| compound | symmetry | system | functional | remark | result |
|---|---|---|---|---|---|
| B2 DyZn | - | - | r2SCAN meta-GGA | metallic, and in good metals electrons carry most of the heat | bulk-to-shear modulus ratio 1.92; compressional wave velocity 3.61 km/s; transverse wave speed cT 2.00 km/s; average elastic wave velocity vm 2.23 km/s; Debye characteristic temperature 236 K; minimum lattice thermal conductivity 0.54 W/m·K |
| P63/mmc NiSb(0001) on P213 RuGe(100) | - | - | r2SCAN+rVV10 | - | minimum distance across the interface d_min 2.27 angstrom; dipole potential step across the interface -0.14 eV |
| strontium magnesium protactinium nitride (SrMgPaN3) | P21/m, monoclinic | - | r2SCAN meta-GGA | - | Bader volume averaged over Sr sites 18.3 Å³; Bader volume averaged over Mg sites 6.2 Å³; Bader volume averaged over Pa sites 17.1 Å³; Bader volume averaged over N sites 19.8 Å³ |
| calcium magnesium tungsten oxide (CaMgW2O8) | P21/c, monoclinic | - | PBEsol ΔSCF, scaled to measurement | - | estimated lowest 4f→5d absorption energy of Ce³⁺ 3.37 eV |
| CsAlF4·2H2O | C2/c, monoclinic | valence-band holes | r2SCAN with spin–orbit coupling | The holes are so heavy that they may hop rather than move in bands, which the calculation assumes | Seebeck coefficient at 300 K and a carrier concentration of 1e+18 cm⁻³ 766 μV/K; Seebeck coefficient at 300 K and a carrier concentration of 1e+19 cm⁻³ 568 μV/K; Seebeck coefficient at 300 K and a carrier concentration of 1e+20 cm⁻³ 370 μV/K; Seebeck coefficient at 300 K and a carrier concentration of 1e+21 cm⁻³ 176 μV/K |
| Ta7W5 | Cmmm | (061) surface | r2SCAN meta-GGA | - | work function Φ 4.83 eV |
| vacancy-ordered double perovskite rubidium hexachlorotitanate | Fm-3m, cubic | evaluated at temperature T = 300 K | r2SCAN+rVV10 | - | phonon thermal conductivity 0.72 W/m·K; isotope-pure lattice thermal conductivity (LTC) 0.73 W/m·K; lattice contribution to the thermal conductivity with 100 nm grains 0.65 W/m·K; lattice thermal diffusivity αL 0.49 mm²/s; CV per unit volume 1.47 MJ/(m³ K); heat-capacity-weighted anharmonic phonon linewidth as a percentage of frequency 7.0 |
| C6H8F5NS | P-1 | - | HSE06 hybrid DFT | - | calculated Eg (direct) 5.06 eV; calculated fundamental gap including spin–orbit effects 5.02 eV |
| Fe-Be compound FeBe4 | I4/m, tetragonal | - | r2SCAN meta-GGA | - | net magnetic moment μ 0.00 Bohr magnetons per atom |
| Mg4NiAg3 | P4/mmm | - | r2SCAN meta-GGA | - | ε″ (interband, 3 eV) 5.4; ε″ (interband, 5 eV) 2.8 |
| Cu2HgSe2SiTe2(010) | Fmm2, orthorhombic | terminated by a half-occupied layer of Cu over Te, from the bulk band edges | HSE06 hybrid DFT | - | valence band maximum below the vacuum level 5.69 eV |
| CrFe3As3 | C2/m | - | r2SCAN+rVV10 | the magnetic order is undecided | net magnetic moment μ 1.56 Bohr magnetons per atom |
| ScGaAl2S6 | C2/c | - | r2SCAN meta-GGA | - | maximum phonon wavenumber 523 cm-1; frequency of the highest longitudinal optical (LO) mode at the Γ point 523 cm-1; mean phonon frequency 246 cm-1; ΘD from the first moment of the phonon DOS 472 K; width of the largest phonon bandgap 31 cm-1; ZPE 45.7 meV/atom |
| Lu2Rh3Cd | P-3m1 | - | r2SCAN meta-GGA | - | ε″ (interband, 3 eV) 9.8; ε″ (interband, 5 eV) 9.0 |
| AlB2Cr2 MAB phase | - | - | r2SCAN meta-GGA | - | logarithmic volume derivative of the magnetic moment 6.89; bulk modulus 205 GPa |
| cesium molybdenum sulfide (CsMo3S3) | P63/m, hexagonal | - | HSE06 with spin–orbit coupling | - | intrinsic thermopower at 300 K with a scattering rate proportional to the density of states -1 μV/K; intrinsic thermopower at 600 K with a scattering rate proportional to the density of states -4 μV/K; intrinsic thermopower at 900 K with a scattering rate proportional to the density of states -5 μV/K |
| ThMnPo3 | Cmcm | - | r2SCAN+rVV10 | - | net magnetic moment μ 0.00 Bohr magnetons per atom |
| Li2S(110) with a Bi2MgO6(110) overlayer | - | - | r2SCAN+rVV10 | - | work of interfacial separation 1.63 J/m2; minimum distance across the interface d_min 1.68 angstrom; dipole potential step across the interface 2.17 eV |
| Ba3Pt2O7 | Cc | - | r2SCAN meta-GGA | - | average Bader charge of Ba 1.59 e; average Bader charge of Pt 1.37 e; average Bader charge of O -1.07 e |
| copper indium selenide (CuIn3Se5) | P1, triclinic | - | r2SCAN+rVV10 and r2SCAN | signs depend on the cell's orientation | piezoelectric charge coefficient d21 -0.4 pC/N; piezoelectric charge coefficient d22 0.2 pC/N; piezoelectric charge coefficient d23 1.8 pC/N; piezoelectric charge coefficient d24 1.1 pC/N; piezoelectric charge coefficient d25 4.0 pC/N; piezoelectric charge coefficient d26 5.9 pC/N |
| MnGeS3 | C222 | - | r2SCAN+rVV10 | - | net magnetic moment μ 0.00 Bohr magnetons per atom |
| Ag2Al | P21/m | - | r2SCAN meta-GGA | - | electronic density of states at the Fermi level N(EF) 0.25 per eV per atom |
| copper selenide (Cu7Se4) | I41/amd, tetragonal | (112)-oriented surface | r2SCAN meta-GGA | - | surface energy 0.39 J/m2 |
| Zr-Nb-Sn compound ZrNbSn | I4/mmm, tetragonal | (110) biaxial strain, ε∥ = +3%, ε⊥ = 0 | MACE-MPA-0 (machine-learned potential) | - | lowest zone-center optical phonon frequency (negative if imaginary) 72.54 cm-1 |